Calculated properties

Crystal & Space group & System & Method & Result & experiment \\
\hline
IrCo2AlGa2 & I4mm & - & r²SCAN & mean atomic volume 12 A^3/atom & - \\
wolframite indium niobate & - & [010] axis strained uniaxially by +1% & r²SCAN & a-axis lattice constant 4.839 Å; length of lattice vector b 5.862 Å; lattice parameter c 5.150 Å; calculated density 6.178 g/cm3; average nearest-neighbour interatomic distance 1.956 Å; shortest Nb–neighbor distance in the first coordination shell 1.886 Å & InNbO4 (P2/c): a = 4.836, b = 5.771, c = 5.144 Å (powder X-ray diffraction, on the paper's own axes) \\